DFT results

Within SCAN, cubic tin telluride is found to have a lattice constant a of 6.344 Å. Experimentally, it has a = 6.327 Å (β, cubic). Within r²SCAN, manganese phosphorus trisulfide (space group C2/m) is found to have a lattice constant a of 6.066 Å, a lattice constant b of 10.514 Å and a lattice constant c of 7.032 Å. Experiment gives it a = 6.077, b = 10.524, c = 6.796 Å (on the paper's own axes). Within HSE, gamma-cesium lead iodide (space group Pnma) ([100] axis strained uniaxially by -0.8%) is found to have a lattice constant a of 10.74 Å, a lattice constant b of 4.871 Å, a lattice constant c of 18.12 Å, a density of 5.052 g/cm³, a mean distance to the nearest neighbour of 3.339 Å and a shortest distance from Cs to its first shell of neighbours of 3.957 Å. Measurements on CsPbI3 (Pnma) find a = 10.45, b = 4.796, c = 17.76 Å (single crystal, 295 K, single-crystal X-ray diffraction, on the paper's own axes). Ag5Cu3 (space group P2/m) was studied in r²SCAN, where its lattice constant a equals 6.936 Å, its lattice constant b equals 2.824 Å, its lattice constant c equals 6.981 Å, its density equals 10.01 g/cm³, its mean distance to the nearest neighbour equals 2.608 Å and its β of the conventional cell equals 117.7 °. Within r²SCAN, IrPt2Al2 (space group C2/m) is found to have a lattice constant a of 7.113 Å, a lattice constant b of 4.109 Å, a lattice constant c of 5.170 Å, a density of 13.99 g/cm³, a mean distance to the nearest neighbour of 2.515 Å and a mean distance from Ir to its 6 nearest neighbours of 2.544 Å. Within r²SCAN, Cs3Au2Br (space group Immm) (at 2 gigapascals) is found to have a lattice constant a of 4.847 Å, a lattice constant b of 6.965 Å, a lattice constant c of 15.02 Å, a density of 5.713 g/cm³, a mean distance to the nearest neighbour of 3.479 Å and a shortest distance from Br to its first shell of neighbours of 3.482 Å. Within r²SCAN, Ti2Si5C7 (space group R3m) (-1.5% biaxial strain in the (0001) plane) is found to have a lattice constant a of 3.094 Å, a lattice constant c of 54.93 Å, a density of 3.502 g/cm³, a mean distance to the nearest neighbour of 1.895 Å, a shortest distance from Ti to its first shell of neighbours of 1.962 Å and a longest distance from Ti to its first shell of neighbours of 2.084 Å. PdPt2AgO6 (space group Cmmm) ((001) biaxial strain, ε = +2.4%) was studied in r²SCAN, where its lattice constant a equals 7.402 Å, its lattice constant b equals 10.59 Å, its lattice constant c equals 3.065 Å, its density equals 9.680 g/cm³, its mean distance to the nearest neighbour equals 2.061 Å and its shortest distance from Ag to its first shell of neighbours equals 2.351 Å. FePd3Ni2 (space group P2/m) was studied in r²SCAN, where its lattice constant a equals 3.824 Å, its lattice constant b equals 3.628 Å, its lattice constant c equals 5.998 Å, its density equals 10.37 g/cm³, its mean distance to the nearest neighbour equals 2.616 Å and its mean distance from Fe to its 12 nearest neighbours equals 2.646 Å. Within r²SCAN, Zn3Al4Ga (space group R-3m) is found to have a lattice constant a of 5.717 Å, a lattice constant c of 13.19 Å, a density of 4.986 g/cm³, a mean distance to the nearest neighbour of 2.749 Å, a shortest distance from Zn to its first shell of neighbours of 2.749 Å and a longest distance from Zn to its first shell of neighbours of 2.859 Å. Within r²SCAN, YSc4N5 (space group R-3m) is found to have a lattice constant a of 3.246 Å, a lattice constant c of 39.76 Å, a density of 4.652 g/cm³ and a mean distance to the nearest neighbour of 2.286 Å. Within r2SCAN+D3(BJ), Hf2PtS2Se4 (space group Cm) (+2% uniaxial strain along [001]) is found to have a lattice constant a of 13.73 Å, a lattice constant b of 3.675 Å, a lattice constant c of 8.784 Å, a density of 7.346 g/cm³, a mean distance to the nearest neighbour of 2.514 Å and a shortest distance from Se to its first shell of neighbours of 2.517 Å.